Computed values

| Formula | Symmetry | System | Theory | Remark | Result | measured |
|---|---|---|---|---|---|---|
| GaFeMnW | No. 93 | - | r2SCAN-L | - | density of states within about 0.4 eV of the Fermi level 0.504 states/eV per atom | - |
| BeLiSb | No. 186 | - | DFT-r2SCAN | signs depend on the cell's orientation | piezoelectric stress coefficient (e15) 0.02 C/m²; piezoelectric stress coefficient (e31) -0.30 C/m²; piezoelectric stress coefficient (e33) 0.77 C/m² | - |
| VSF3 | No. 14 | - | r2SCAN+U | - | rms displacement along one axis at 0 K (V) 0.044 Å; rms displacement along one axis at 0 K (S) 0.057 Å; rms displacement along one axis at 0 K (F) 0.069 Å | - |
| ScSbO4 | No. 109 | - | DFT-r2SCAN | - | bulk modulus 192 GPa | - |
| Al6VZr | No. 123 | - | DFT-r2SCAN | - | hydrostatic bulk modulus 118 GPa | - |
| MgCdSn2P4 | I-4 | (101) surface | r2SCAN+rVV10 | - | surface energy 0.88 J/m2 | - |
| MgMoO4·H2O | No. 2 | molybdenum antisite on the magnesium site (Mo_Mg), in the growth that favours it most | r2SCAN with HSE06 band edges | - | formation energy with Fermi level at valence band top (charge +3) -5.77 eV; formation energy with Fermi level at valence band top (charge +2) -4.21 eV; formation energy with Fermi level at valence band top (charge +1) -1.68 eV; formation energy with Fermi level at valence band top (charge 0) 2.92 eV; formation energy with Fermi level at valence band top (charge -1) 8.17 eV; formation energy with Fermi level at valence band top (charge -2) 14.15 eV | - |
| BaPdP2O7 | Pnma | - | DFT-r2SCAN | has imaginary modes | most imaginary phonon frequency -21 cm-1; highest phonon frequency 1253 cm-1; highest longitudinal phonon frequency at gamma 1253 cm-1 | - |
| FeZnMg6O8 | No. 65 | - | r2SCAN+U | - | shear modulus 94.7 GPa; Young's modulus 240 GPa; Poisson ratio 0.27; density 4.32 g/cm³; hydrostatic bulk modulus 172 GPa; universal anisotropy index 1.5 | - |
| Rb4LiPa3S8 | R-3m | - | r2SCAN+rVV10 | - | magnetisation 0.11 T; spin polarisation at Fermi level 100 % | - |
| Ga3PtSc3 | No. 12 | - | DFT-r2SCAN | - | width of hyperbolic range 0.00 eV; mean interband ε2 from 800 to 2500 nm 37 | - |
| SnHfSi2O7 | No. 5 | hydrogen interstitial (H_i), in the growth that favours it most | r2SCAN with HSE06 band edges | - | formation energy with Fermi level in mid gap 1.43 eV | - |
| Mg3LaP3 | No. 194 | - | DFT-r2SCAN | has imaginary modes | electronic permittivity 8.18; refractive index 2.86; birefringence 0.080; reflectance below the gap 0.232; electronic polarisability 27.8 Å³ per formula unit; highest polar longitudinal frequency 441 cm-1 | - |
| Ba4PtAs | I4/mcm | - | DFT-r2SCAN | - | states at the Fermi level per eV per atom of its element (Ba 5d) 0.54; states at the Fermi level per eV per atom of its element (Pt 5d) 0.086; states at the Fermi level per eV per atom of its element (As 4s) 0.020; states at the Fermi level per eV per atom of its element (As 4p) 0.29 | - |
| (001)-oriented SrAs3 surface | No. 12 | top layer Sr, then As | r2SCAN+rVV10 | - | work function 2.67 eV | - |
| FeMn5Ti4Si2 | No. 10 | - | DFT-r2SCAN | the magnetic order is undecided | net moment 0.76 μB/atom | - |
| Al2GaInP2Sb2 | No. 3 | -1.2% biaxial strain in the (001) plane | DFT-HSE06 | - | lowest optical phonon at the zone centre (negative if imaginary) 60.75 cm⁻¹ | - |
| Zr2CeGeO8 | No. 121 | - | DFT-r2SCAN | - | field gradient Vzz (Ge) 1.92 ×10²¹ V/m²; field gradient's asymmetry (Ge) 0.00; quadrupole coupling size (Ge) 9.08 MHz; highest NQR line (Ge) 1.51 MHz | - |
| HgMg3S4 | No. 215 | - | DFT-r2SCAN | - | elastic constant (C11) 73.5 GPa; elastic constant (C12) 52.2 GPa; elastic constant (C44) 28.7 GPa | - |
| kagome SnFe | - | - | DFT-r2SCAN | metallic, and in good metals electrons carry most of the heat | electronic thermal conductivity by Wiedemann Franz at 300 K (PBEsol) 24 W/(m K); bulk over shear modulus 1.82; longitudinal sound speed 4.58 km/s; transverse sound speed 2.58 km/s; mean sound speed 2.87 km/s; Debye temperature 324 K; minimum lattice thermal conductivity 0.78 W/(m K) | Debye temperature = 311 K (calorimetric, low-temperature heat capacity) |
| Sc8C3OS4 | No. 166 | - | DFT-r2SCAN | - | electrons per atom (filled shells, Sc 3d) 1.7; band centre from the Fermi level (filled shells, Sc 3d) -3.44 eV; electrons per atom (filled shells, C 2p) 3.5; band centre from the Fermi level (filled shells, C 2p) -2.56 eV; electrons per atom (filled shells, O 2p) 5.0; band centre from the Fermi level (filled shells, O 2p) -6.00 eV | - |
| Zr5Sb4 | P63/mcm | - | DFT-r2SCAN | - | reflectance (450 nm) 41 %; reflectance (550 nm) 44 %; reflectance (633 nm) 53 %; reflectance (650 nm) 54 % | - |
| X1-Gd2SiO5 | - | - | DFT-r2SCAN | - | rms displacement along one axis at 0 K (Gd) 0.031 Å; rms displacement along one axis at 0 K (Si) 0.040 Å; rms displacement along one axis at 0 K (O) 0.058 Å | - |
| clinopyroxene ZnSiO3 | - | oxygen-site vacancy (V_O), site 8f at 0.12 0.09 0.64 | DD-RSH-CAM | further charges may be stable; From another starting structure this defect rearranged the whole cell, so a lower form exists, its energies are upper limits, and its levels may be wrong | transition level above valence band (+2/0) 4.90 eV; transition level below conduction band (+2/0) 2.93 eV | - |
| Cu2Au4Ge | Cmmm | - | DFT-r2SCAN | - | mean interband ε2 from 800 to 2500 nm 47 | - |
| C12H10Cl2HgN2O4 | P-1 | -4.5% biaxial strain in the (001) plane | HSE06+D3 | - | calculated smallest direct gap 3.701 eV | - |
| TaMo2 | Fd-3m | - | DFT-HSE06 | without LO-TO splitting | top optical phonon 372 cm-1 | - |
| Pd2Rb3CsH8 | No. 81 | - | HSE06+BSE | - | energy of the lowest bright exciton 2.986 eV | - |
| Ga5PtCo4 | No. 123 | - | DFT-r2SCAN | - | states at Fermi level with spin-orbit coupling 0.33 per eV per atom | - |
| Al2Ni4TiHf | No. 187 | - | DFT-r2SCAN | - | states at Fermi level with spin-orbit coupling 0.65 per eV per atom; cohesive energy with spin-orbit coupling 5.12 eV/atom | - |
| NbCuO3 | No. 12 | conduction electrons | HSE06 with spin–orbit coupling | - | Seebeck coefficient at 900 K (doping 1e+18 per cm³) -770 μV/K; Seebeck coefficient at 900 K (doping 1e+19 per cm³) -572 μV/K; Seebeck coefficient at 900 K (doping 1e+20 per cm³) -373 μV/K; Seebeck coefficient at 900 K (doping 1e+21 per cm³) -165 μV/K | - |
| Ga8CuCoRh6 | No. 139 | - | N12 | - | net moment 0.03 μB/atom | - |